Laboratory data

[measured] CeB6 (Pm-3m, 7 atoms per cell, 300 K, X-ray diffraction): unit cell volume = 70.91 Å³
[measured] H3C6Br3O2 (P212121, Z = 4, 120 K, diffraction): unit cell volume = 807.6 Å³
[measured] KC5P2O9N2H13 (P-1, Z = 2, 295 K, diffraction): unit cell volume = 630.3 Å³
[measured] LiCu2O2 (orthorhombic, Pnma, 20 atoms per cell, Pnma setting, diffraction): unit cell volume = 203.5 Å³
[measured] Cs2KDyCl6 (elpasolite (cubic K2NaAlF6 type), Fm-3m, 40 atoms per cell, powder X-ray diffraction): unit cell volume = 1390 Å³
[measured] CuC4O6N4H4 (Pmna, Z = 2, 100 K, diffraction): unit cell volume = 399.1 Å³
[measured] BaTiO3 (R3m, hexagonal axes, 15 atoms per cell, diffraction): unit cell volume = 192.6 Å³
[measured] KAlH6O2F6 (Pa-3, 64 atoms per cell, diffraction): unit cell volume = 646.4 Å³